DFT results

Crystal	Symmetry	System	Method	Remark	Result	experiment
ZnCo(HPO3)2·5H2O	P-1	-	r2SCAN+U shifted to the HSE06 gap	-	n(0) 1.53; clamped-ion dielectric permittivity ε(∞) 2.35; real refractive index (589 nm) 1.54; zero-frequency electronic birefringence Δn(0) 0.009; Δn(589 nm) 0.010; Abbe number Vd 66	-
Ta2Co2AlSb	I-42d	-	r2SCAN + spin-orbit coupling	The undoped crystal's own electrons and holes change the coefficient by 10 μV/K or more up to 10¹⁹ per cm³ at 900 K, and the second set's often at heavier doping and lower temperature too. Those values hang on the gap, and on giving electrons and holes the same relaxation time. HSE06 gives these bands a gap of 1.31 eV	Sa (undoped, 600 K) 33 uV/K; Sa (undoped, 900 K) -131 uV/K; undoped c-axis Seebeck coefficient at 600 K -349 uV/K; undoped c-axis Seebeck coefficient at 900 K -301 uV/K	-
amorphous In0.1429Ga0.1429Zn0.1429O0.5714	-	silicon at the zinc position (Si_Zn), mean of the individual site values	r²SCAN	the same calculation in HSE06 failed its lab check; a learned potential made the glass; only 3 of 6 sites gave a value	transition level (2+/0) above Ev 2.06 eV	-
CsTbP4O12 (001) surface	P2_1	O (out of 3 O) termination above P, 2 O (out of 3 O) and CsO	r²SCAN	-	surface energy σ 0.28 J/m2	-
LiAgGeF6	P-31c	-	r²SCAN	-	E_above_hull 7 meV per atom; energy of cohesion 4.02 eV atom⁻¹; crystal density 4.29 g/cm^3	-
ErNiIn	P-62m	-	r²SCAN	-	erbium 5d density of states at the Fermi energy per eV per erbium atom 0.97; nickel 3d density of states at the Fermi energy per eV per nickel atom 0.53; indium 5s density of states at the Fermi energy per eV per indium atom 0.027; indium 5p density of states at the Fermi energy per eV per indium atom 0.75	-
indium monosulfide	R3m	-	r2SCAN+D4	-	V/N 26.5 Å³/atom	InS (Pnnm): volume = 23.29 Å³/atom (diffraction)
Rb4HgPu3S8	R-3m	-	r2SCAN+rVV10	-	calculated energy gap 0.00 eV	-
TiFe4Pt	F-43m	-	r²SCAN	-	titanium 3d density of states at the Fermi energy per eV per titanium atom 1.30; iron 3d density of states at the Fermi energy per eV per iron atom 0.78; platinum 5d density of states at the Fermi energy per eV per platinum atom 0.59	-
Mg2VN3	Cmc2_1	nickel at the magnesium position, in the growth that favours it most	r2SCAN with HSE06 band edges	further charges may be stable	ΔEf(q = -2) with the Fermi energy at the VBM 7.68 eV	-
In2SiO4F2	Pnma	-	r²SCAN	-	V/N 11.6 Å³/atom	-
C16H26Cl2N2O16	P-1	-	r2SCAN+rVV10	-	E_above_hull 465 meV per atom; energy of cohesion 4.27 eV atom⁻¹; crystal density 1.74 g/cm^3	-